DFT results

monoclinic Pd₈Ge₂As (space group C2/m, monoclinic) by r²SCAN → volume-normalized absorption cross section of a small nanosphere in water (400–700 nm) 18 μm²/μm³, volume-normalized absorption cross section of a small nanosphere in water (700–1350 nm) 6.0 μm²/μm³
Sc5Mg4 (space group P63/mcm) by r²SCAN → Fermi-level density of states 1.00 per eV per atom
V₂O₅(001) with an AlInN₂(010) [wurtzite (10-10)] overlayer by r²SCAN+rVV10 → W_sep 0.645 J m⁻², closest atomic contact across the interface 2.27 angstrom, interfacial dipole -2.07 eV
orthorhombic Li₂KBO₃ (space group Pnma, orthorhombic) by r²SCAN → lattice vibrational free energy at 50 K 87 meV per atom, lattice vibrational free energy at 100 K 85 meV per atom, lattice vibrational free energy at 200 K 75 meV per atom, lattice vibrational free energy at 298 K 60 meV per atom, lattice vibrational free energy at 600 K -21 meV per atom, lattice vibrational free energy at 1000 K -180 meV per atom
orthorhombic Ir₂ZrMg₂ (space group Cmmm, orthorhombic) by r²SCAN → volume 18.6 A^3/atom
monoclinic NbAlSr₄O₈ (space group P2₁/c, monoclinic) by r²SCAN → hole mass along the a-axis 8.4 mₑ, b-axis hole effective mass 24 mₑ
tetragonal Y₄As₃S (space group I4/mmm, tetragonal) by G0W0@r²SCAN → G0W0 electron lifetime at 2 eV 7.0 fs, G₀W₀ IMFP for 2 eV electrons 4.9 nm, G₀W₀ IMFP for 5 eV electrons 1.1 nm, τh at 2 eV (G₀W₀) 16.7 fs, hot-hole inelastic mean free path λh at 2 eV from one-shot GW 7.4 nm
V5Rh4Ir (space group P4/mmm) by r²SCAN → real permittivity ε′ at 633 nm 2.6, imaginary permittivity ε″ at 633 nm 44
monoclinic In₅Au₂La₄ (space group P2/m, monoclinic) by r²SCAN → calculated Eg 0.00 eV
tetragonal RhVNb₂ (space group P4/mmm, tetragonal) by SG4 → lowest optical-branch frequency at the BZ center (negative for an imaginary mode) 128.2 cm^-1
triclinic C₂H₉ClFeN₃O₃S (space group P-1, triclinic) by r²SCAN+rVV10 → ΔE_hull 317 meV per atom, cohesive energy 3.88 eV atom⁻¹, calculated density 1.94 g/cc
BaZrO3 (space group R-3c) by MACE-MPA-0+D3(BJ) (machine-learned potential) → ΔHf -3.47 eV atom⁻¹ [expt.: BaZrO3 (Pm-3m): formation enthalpy -1780 kJ/mol (298 K, Barin's thermochemical tables)]
monoclinic Ag₂C₂N₂SeS (space group Pm, monoclinic) by PET-MAD-S 1.6 (machine-learned potential) → ΔHf 0.23 eV atom⁻¹
monoclinic Na₂SbAsTe₄ (space group P2/m, monoclinic) by r²SCAN+rVV10 → main component Vzz of the EFG tensor at Sb 1.95 ×10²¹ V/m², quadrupole asymmetry parameter for antimony 0.53, Sb NQCC (absolute value) 25.6 MHz, highest Sb NQR frequency 7.32 MHz, main component Vzz of the EFG tensor at As -1.15 ×10²¹ V/m², quadrupole asymmetry parameter for arsenic 0.29
Ca₃SrIrO₆ (space group R-3c, rhombohedral), substitutionally disordered alloy by r²SCAN → ΔHf -2.56 eV atom⁻¹
hexagonal Nb₃TiTe₆ (space group P6₃22, hexagonal) by HSE06 → calculated Eg 0.00 eV
orthorhombic Sn₂Li₇ (space group Cmmm, orthorhombic) by HSE06 + spin-orbit coupling → thermopower of the undoped material at 300 K assuming DOS-proportional scattering 2 μV K⁻¹, thermopower of the undoped material at 600 K assuming DOS-proportional scattering -2 μV K⁻¹, thermopower of the undoped material at 900 K assuming DOS-proportional scattering -8 μV K⁻¹
orthorhombic AlGa₂AuCa (space group Imm2, orthorhombic) by r²SCAN → real permittivity ε′ at 633 nm 5.0, imaginary permittivity ε″ at 633 nm 30
vacancy-ordered double perovskite Rb2PdBr6 (space group Fm-3m), (110) surface, 10.9 Å film by HSE06 → ⟨dNN⟩ 2.721 angstrom, geometric slab thickness excluding atomic radii 10.86 angstrom, shortest nearest-neighbor distance 2.458 angstrom
orthorhombic HgMgTe₂ (space group Pmn2₁, orthorhombic), cell parameters taken from MgCdTe₂ by r²SCAN → ⟨dNN⟩ 2.808 angstrom, mean bond length between the Hg site and its 4 nearest neighbours 2.844 angstrom
tetragonal FeZnMg₃₀O₃₂ (space group P4/mmm, tetragonal), temperature: 600 K by r²SCAN+U → wavenumber below which vibrational modes carry 50% of the heat current 70 cm^-1, wavenumber below which vibrational modes carry 90% of the heat current 347 cm^-1
orthorhombic V₂ZrLa₂N₆ (space group Ccce, orthorhombic) by r²SCAN → volume 12.8 A^3/atom
orthorhombic ZnPtSc₃ (space group Cmcm, orthorhombic) by r²SCAN → electron count per formula unit in the interstitial region 0.23
monoclinic RuNa₂O₃ (space group C2/c, monoclinic) by r²SCAN and HSE06 → ion-clamped dielectric constant 4.74, ionic permittivity 6.02, refraction index 2.18, double refraction 0.581, normal-incidence reflectivity from ε∞ 0.137, electronic contribution to the polarizability 8.83 Å³ per formula unit
MgVI3Br (space group C2/m) by HSE06+D3(BJ) → volume 30.0 A^3/atom
hexagonal FeMnAs (space group P-62m, hexagonal) by r²SCAN → net magnetization 0.00 μB/atom
HfCu7Al5 (space group Imm2) by r²SCAN → maximum ρλ over the transport axes 19.2 ×10⁻¹⁶ Ω m²
RbSiH3 (space group P21/m) by SCAN0 → calculated lowest direct bandgap 3.969 eV
monoclinic Au₂AgTeSe₃I (space group Cm, monoclinic), ε_[001] = +1.5%, uniaxial by RS-DDH → calculated lowest direct bandgap 1.467 eV
orthorhombic AlCuSc₂ (space group Amm2, orthorhombic) by r²SCAN → absorptive part of the interband relative permittivity at 3 eV 8.4, absorptive part of the interband relative permittivity at 5 eV 5.5
Sr2Ru4Si2AsP (space group Amm2) by r²SCAN → average distance d_avg from As to the 4 nearest atoms 2.437 angstrom
monoclinic Mg₁₁LaLi (space group C2/m, monoclinic) by r²SCAN → main component Vzz of the EFG tensor at Li -0.06 ×10²¹ V/m², quadrupole asymmetry parameter for lithium 0.11, Li NQCC (absolute value) 0.056 MHz, highest Li NQR frequency 0.028 MHz, main component Vzz of the EFG tensor at La 3.62 ×10²¹ V/m², quadrupole asymmetry parameter for lanthanum 0.30